Simulation summary

At the r2SCAN-L level, Ca2Pt5AuAl4 (Cmmm) shows a volume per atom of 18.2 A^3/atom. According to WC, AuBHg<sub>2</sub>Se<sub>4</sub> (I-4) has a volume per atom of 23.6 A^3/atom. According to PET-MAD-S 1.6 (machine-learned potential), vacancy-ordered double perovskite Cl<sub>6</sub>Cs<sub>2</sub>Pt (+0.8% [110] uniaxial strain) has a volume per atom of 30.8 A^3/atom. In the lab, unstrained Cl6Cs2Pt (Fm-3m) shows a volume of 29.35 Å³/atom (diffraction). According to r²SCAN, GaSe<sub>2</sub>Y<sub>3</sub> (Immm) (external pressure of 3 GPa) has a volume per atom of 23.7 A^3/atom. According to MACE-MPA-0 (machine-learned potential), Co<sub>2</sub>MoSi<sub>3</sub>Ti<sub>3</sub> (Amm2) ((001) biaxial strain, ε = -2%) has a volume per atom of 13.3 A^3/atom. At the r²SCAN level, Ca<sub>2</sub>Si<sub>3</sub>Zn<sub>6</sub> (P-62m) shows a volume per atom of 18.0 A^3/atom. According to MACE-MPA-0 (machine-learned potential), H<sub>6</sub>K<sub>2</sub>Sn (P-3m1) has a volume per atom of 15.3 A^3/atom. According to GGA-PBEsol, NbRh<sub>2</sub>Ti<sub>5</sub> (P-4m2) has a volume per atom of 15.5 A^3/atom. At the r2SCAN+rVV10 level, C40 NbSi<sub>2</sub> shows a volume per atom of 14.5 A^3/atom. As measured, it has a volume of 14.60 Å³/atom (diffraction). According to GGA-PBEsol, Co6NiTa2Si2 (P3m1) has a volume per atom of 11.9 A^3/atom. According to r²SCAN, Ca<sub>2</sub>P<sub>2</sub>PdRh (Pmc2<sub>1</sub>) has a volume per atom of 19.5 A^3/atom. At the r2SCAN+D4 level, LiCdBi (Pnma) shows a volume per atom of 25.3 A^3/atom. According to r²SCAN, BiMg<sub>6</sub>NSb (F-43m) ((001) biaxial strain, ε = +1%) has a volume per atom of 19.9 A^3/atom. At the r2SCAN+D3(BJ) level, S<sub>2</sub>Sn (R-3m) (+3% [1-100] uniaxial strain) shows a volume per atom of 23.3 A^3/atom. At the r²SCAN level, NaCePd2In4 (Amm2) shows a volume per atom of 22.7 A^3/atom. At the PET-MAD-S 1.6 (machine-learned potential) level, BaCa<sub>2</sub>I<sub>6</sub> (P-31m) shows a volume per atom of 46.0 A^3/atom.